First-principles data

We ran DFT-HSE06 on YRh2GaSi (P4/nmm, #129) and found that its calculated band gap is 0.00 eV.
When Mg3TcH7 (P6_3/mmc, #194) is calculated with r2SCAN shifted to the HSE06 gap, the long-wavelength limit of the optical refractive index n∞ is 2.12, the optical permittivity ε_opt is 4.50, the real refractive index (589 nm) is 2.19, the Δn(λ → ∞) is 0.035, the optical anisotropy Δn (589 nm) is 0.046 and the Abbe's number is 23.
We ran DFT-r2SCAN on ZrFe4Sb (F-43m) and found that its absorptive part of the interband relative permittivity at 3 eV is 18 and its absorptive part of the interband relative permittivity at 5 eV is 8.5.
We ran DFT-PBEsol on TaGe2 (P4/nmm) and found that its mean atomic volume is 16.6 Å³/atom. Experiment gives TaGe2 (P6222) a volume of 15.79 Å³/atom (diffraction).
We ran DFT-HSE06 on the (10-1) surface of RbVF4·2H2O (C2/c) (ending in H over FHO, from the bulk band edges) and found that its surface EA is 1.87 eV.
We ran DFT-r2SCAN on cupromolybdite (Cu3Mo2O9) and found that its compression modulus is 56 GPa.
When CsPb (I4_1/acd, #142) is calculated with r2SCAN shifted to the HSE06 gap, the calculated absorption onset energy minus bandgap is 0.17 eV, the direct-transition absorption onset at α = 10 × 10⁴ cm⁻¹ is 1.45 eV, the optical absorption coefficient for vertical transitions at a wavelength of 589 nm is 44 per μm and the theoretical maximum power conversion efficiency of a 0.5 μm thick solar cell from direct absorption is 25.1 %.
We ran r2SCAN with HSE06 band edges on a Ga-on-Mg antisite defect in inverse spinel magnesium gallium oxide (P4_122, #91) (at the defect's most favorable μ limit) (remark: further charges may be stable) and found that its formation energy in the +1 charge state with the Fermi level at the valence band maximum is -3.71 eV.